PBEsol, at 300 K with vibrations gives tetragonal Tm2AlGe2 [#127] a V(300 K) from PBEsol including phonons of 19.96 Å^3/atom.
PBEsol, at 300 K with vibrations gives orthorhombic LuAlB4 [#65] a V(300 K) from PBEsol including phonons of 9.75 Å^3/atom. As measured, it has a volume of 9.88 Å³/atom (298 K, diffraction).
PBEsol, at 300 K with vibrations predicts that hexagonal ReB2 [P63/mmc] has a V(300 K) from PBEsol including phonons of 9.07 Å^3/atom. Measurements on it find a volume of 9.08 Å³/atom (diffraction).
PBEsol, at 300 K with vibrations gives hexagonal YPtSb [#186] a V(300 K) from PBEsol including phonons of 22.01 Å^3/atom. In the lab, YPtSb (F-43m) shows a volume of 23.05 Å³/atom (diffraction).
PBEsol, at 300 K with vibrations predicts that PaScOs2 [Fm-3m] has a V(300 K) from PBEsol including phonons of 18.33 Å^3/atom.
PBEsol, at 300 K with vibrations predicts that NaHgBi [P63mc] has a V(300 K) from PBEsol including phonons of 28.29 Å^3/atom.
PBEsol, at 300 K with vibrations gives cubic Nb3AuZn [#198] a V(300 K) from PBEsol including phonons of 16.65 Å^3/atom.
PBEsol, at 300 K with vibrations gives hexagonal Sr7Ag3 [#186] a V(300 K) from PBEsol including phonons of 38.98 Å^3/atom.
PBEsol, at 300 K with vibrations predicts that tetragonal Sc2Pd6H [#123] has a V(300 K) from PBEsol including phonons of 14.09 Å^3/atom.
PBEsol, at 300 K with vibrations predicts that rhombohedral CuF3 [#167] has a V(300 K) from PBEsol including phonons of 11.90 Å^3/atom.
PBEsol, at 300 K with vibrations predicts that monoclinic LiTi3N4 [#12] has a V(300 K) from PBEsol including phonons of 9.24 Å^3/atom.
PBEsol, at 300 K with vibrations predicts that GaSn8Ge [I-4] has a V(300 K) from PBEsol including phonons of 32.39 Å^3/atom.
PBEsol, at 300 K with vibrations gives TiB [Cmcm] a V(300 K) from PBEsol including phonons of 10.49 Å^3/atom. When TiB (Pnma) is measured, the volume is 10.67 Å³/atom (diffraction).
PBEsol, at 300 K with vibrations gives cubic LaB6 [#221] a V(300 K) from PBEsol including phonons of 10.19 Å^3/atom. In experiments on it, the volume is 10.26 Å³/atom (diffraction).
PBEsol, at 300 K with vibrations gives tetragonal TiRh9 [#83] a V(300 K) from PBEsol including phonons of 13.72 Å^3/atom.
PBEsol, at 300 K with vibrations gives tetragonal Ca2LaAlO5 [#99] a V(300 K) from PBEsol including phonons of 12.78 Å^3/atom.
PBEsol, at 300 K with vibrations gives rhombohedral LiFe3NiP12 [#148] a V(300 K) from PBEsol including phonons of 13.52 Å^3/atom.
PBEsol, at 300 K with vibrations gives tetragonal TbAg2Si2 [#139] a V(300 K) from PBEsol including phonons of 18.10 Å^3/atom. In experiments on it, the volume is 18.29 Å³/atom (diffraction).
PBEsol, at 300 K with vibrations gives YbAg5 [F-43m] a V(300 K) from PBEsol including phonons of 19.33 Å^3/atom.
PBEsol, at 300 K with vibrations gives orthorhombic LaRuGeSi [#63] a V(300 K) from PBEsol including phonons of 19.47 Å^3/atom.
PBEsol, at 300 K with vibrations predicts that trigonal BaNb2O6 [#147] has a V(300 K) from PBEsol including phonons of 15.48 Å^3/atom. In experiments on BaNb2O6 (P21/c), the volume is 13.86 Å³/atom (diffraction).
PBEsol, at 300 K with vibrations gives YRu4P12 [Im-3] a V(300 K) from PBEsol including phonons of 15.20 Å^3/atom.
PBEsol, at 300 K with vibrations gives hexagonal Nb5Ga4 [#193] a V(300 K) from PBEsol including phonons of 16.35 Å^3/atom. Experimentally, it has a volume of 16.60 Å³/atom (diffraction).
PBEsol, at 300 K with vibrations gives SrB2C6 [Fmm2] a V(300 K) from PBEsol including phonons of 12.40 Å^3/atom.
PBEsol, at 300 K with vibrations gives LiPdH [P4/mmm] a V(300 K) from PBEsol including phonons of 10.31 Å^3/atom.